DFT results

BiTaS4 (C2/m) by LDA => calculated band gap 0.00 eV
LuAG (Lu3Al5O12) by HSE06 => calculated band gap 6.64 eV; vs observed: optical gap = 7.28 eV (8 K, host exciton peak)
Ca10InNb5O24 (P1) by HSE06 => calculated band gap 4.51 eV
Ba2Ag2PbBi2Mg2Te6 (R-3m) by HSE06 with spin-orbit coupling => calculated band gap 0.00 eV
Na3Pa2TiSe6 (C2/m) by r²SCAN => calculated band gap 0.00 eV
In3Se (Cmmm) by r2SCAN+rVV10 => calculated band gap 0.00 eV
CuSbAs2 (I-42d) by HSE06 => calculated band gap 0.00 eV
SiSe2 (Ibam), at the lattice parameters of SiS2 by DD-PBE0 => calculated band gap 2.90 eV; vs observed: unstrained SiSe2 (phase not stated): band gap = 2.4 eV
K3Pb2TaS6 (C2/m) by HSE06 => calculated band gap 1.81 eV
thiourea (CH4N2S) (Pnma), pressure: 8 GPa by rVV10 => calculated band gap 2.67 eV
Ti4TaCo5 (P4/mmm) by MS-B86bl => calculated band gap 0.00 eV
Ta2V3S8 (C2/m) by r²SCAN => calculated band gap 0.00 eV
AgNO3 (Pbca) by HSE06 => calculated band gap 3.78 eV
La6TiNbBi10 (P-31m) by WC => calculated band gap 0.00 eV
Cs3K2CuSb2 (R-3m) by HSE06 => calculated band gap 1.88 eV
HfTa2Nb2C5(001) (C2/m), d_slab = 10.0 Å by HSE06 => calculated band gap 0.00 eV
KHg2InS4 (I222) by HSE06 => calculated band gap 2.61 eV
RuBr4 (P2/m) by HSE06 => calculated band gap 1.52 eV
KTl2GaI4 (P2/m) by HSE06 => calculated band gap 2.54 eV
RbK2Au3As2 (R-3m) by r2SCAN+rVV10 => calculated band gap 1.12 eV
CaIn2Bi2 (Cmcm) by r2SCAN+rVV10 => calculated band gap 0.00 eV
Sc2Co12P7 (P-6) by r²SCAN => calculated band gap 0.00 eV
BrCl (Cmcm), +0.5% biaxial strain in the (100) plane by HSE06+D3 => calculated band gap 3.19 eV
ordered Zn0.5Hg0.5Te (P3m1), (11-20) biaxial strain, ε = +1.5% by HSE06 => calculated band gap 0.55 eV